Simulation summary

BLYP predicts that tetragonal AuCsI₃ perovskite has an a of 8.890 Å and a lattice constant c of 13.151 Å. In experiments on it, a = 8.285, c = 12.085 Å (tetragonal distorted perovskite, single crystal, 298 K, single-crystal X-ray diffraction). DFT-r2SCAN gives WYN₃ in R3c, rhombohedral (-1% axial strain in the [112̄0] direction) an a of 5.560 Å, a lattice constant c of 13.81 Å, a ρ of 8.562 g/cc, a mean nearest-neighbour (NN) spacing of 1.961 Å, a shortest bond length from W to its first coordination sphere of 1.848 Å and a maximum distance from W to its first-shell neighbors of 1.891 Å. DFT-r2SCAN gives ZnRuLaSr₃O₈ in Amm2, orthorhombic (ε_biax = -1.6% in the (100) plane) an a of 5.651 Å, a cell parameter along the b axis of 5.459 Å, a lattice constant c of 12.39 Å, a ρ of 6.049 g/cc, a mean nearest-neighbour (NN) spacing of 2.094 Å and a shortest bond length from O to its first coordination sphere of 1.917 Å. DFT-PBEsol predicts that Ag₂SrSe₂ in C2/c, monoclinic has an a of 5.041 Å, a cell parameter along the b axis of 15.63 Å, a lattice constant c of 6.119 Å, a ρ of 6.359 g/cc, a mean nearest-neighbour (NN) spacing of 2.681 Å and a lattice parameter β (conventional cell) of 91.54 °. DFT-r2SCAN predicts that Al₂CuAu₆ in Fmmm, orthorhombic has an a of 4.137 Å, a cell parameter along the b axis of 11.29 Å, a lattice constant c of 12.46 Å, a ρ of 14.84 g/cc, a mean nearest-neighbour (NN) spacing of 2.659 Å and a minimum nearest-neighbour distance of 2.642 Å. DFT-HSE06 predicts that a selenium substitutional on oxygen (SeO) (site 1 of 3) in bismuth orthoborate in P2₁/c, monoclinic (substitution level 1/24) has an a of 7.004 Å, a cell parameter along the b axis of 5.109 Å, a lattice constant c of 8.322 Å, an avg. dopant–NN distance of 1.972 Å and a relative variation of the volume per atom of 5.968 %. DFT-r2SCAN predicts that a tungsten substitutional on niobium (WNb) (site 4 of 4) in Nb₄TaZrN₆ in P3m1, trigonal (substitution level 1/16) has an a of 2.987 Å, a lattice constant c of 16.79 Å, an average of the 6 shortest interatomic distances from the doping site of 2.168 Å and a relative variation of the volume per atom of -0.274 %. DFT-r2SCAN predicts that PbZn3Se4 in R3m has an a of 4.057 Å, a lattice constant c of 43.81 Å, a ρ of 5.737 g/cc and a mean nearest-neighbour (NN) spacing of 2.511 Å. DFT-r2SCAN predicts that beta-Al2TiO5 in Cmcm (-1.2% uniaxial strain along [010]) has an a of 3.607 Å, a cell parameter along the b axis of 9.235 Å, a lattice constant c of 9.683 Å, a ρ of 3.744 g/cc, a mean nearest-neighbour (NN) spacing of 1.844 Å and a shortest bond length from O to its first coordination sphere of 1.817 Å. When Al2TiO5 (pseudobrookite, Cmcm) is measured, a = 3.6 Å (Cmcm setting, single-crystal X-ray diffraction, on the paper's own axes). When unstrained Al2TiO5 (Cmcm) is measured, the density is 3.68 g/cm³ (theoretical full density). DFT-r2SCAN gives Ni₄CaO₈ in R3̄m, rhombohedral (ε_biax = +1% in the (0001) plane) an a of 5.714 Å, a lattice constant c of 16.58 Å, a ρ of 4.281 g/cc, a mean nearest-neighbour (NN) spacing of 1.927 Å, a shortest bond length from Ca to its first coordination sphere of 2.366 Å and a maximum distance from Ca to its first-shell neighbors of 2.366 Å. r2SCAN+rVV10 predicts that an atomically thin sheet of PbAt₂ has an a of 4.608 Å, a mean nearest-neighbour (NN) spacing of 3.313 Å and a vertical height h between the lowest and highest atoms of 3.949 Å. DFT-r2SCAN gives Sc₂Na₂As₂O in I4/mmm, tetragonal (+3.6% axial strain in the [001] direction) an a of 4.285 Å, a lattice constant c of 15.67 Å, a ρ of 3.484 g/cc, a mean nearest-neighbour (NN) spacing of 2.535 Å, a shortest bond length from Sc to its first coordination sphere of 2.142 Å and a maximum distance from Sc to its first-shell neighbors of 2.142 Å. r2SCAN+D4 gives FeTe2O5Br in P21/c an a of 13.414 Å, a cell parameter along the b axis of 6.597 Å, a lattice constant c of 14.304 Å and a ∠(a, c) of 108.18 °. vdW-DF3-opt2 gives Pt₅Se₄ in P2₁/c, monoclinic an a of 6.638 Å, a cell parameter along the b axis of 4.649 Å, a lattice constant c of 11.220 Å and a ∠(a, c) of 101.41 °. In the lab, Pt5Se4 (P21/c) shows a = 6.577, b = 4.61, c = 11.122 Å (X-ray diffraction, on the paper's own axes). DFT-PBEsol predicts that CoPt6Fe5 in Cmmm (at 10 GPa) has an a of 3.747 Å, a cell parameter along the b axis of 11.24 Å, a lattice constant c of 7.317 Å, a ρ of 16.26 g/cc, a mean nearest-neighbour (NN) spacing of 2.605 Å and a shortest bond length from Co to its first coordination sphere of 2.607 Å. r2SCAN+rVV10 gives ordered Hf₀.₅Ti₀.₅S₂ in C2/c, monoclinic an a of 11.62 Å, a cell parameter along the b axis of 7.056 Å, a lattice constant c of 6.103 Å, a ρ of 4.707 g/cc, a mean nearest-neighbour (NN) spacing of 2.454 Å and a lattice parameter β (conventional cell) of 90.01 °.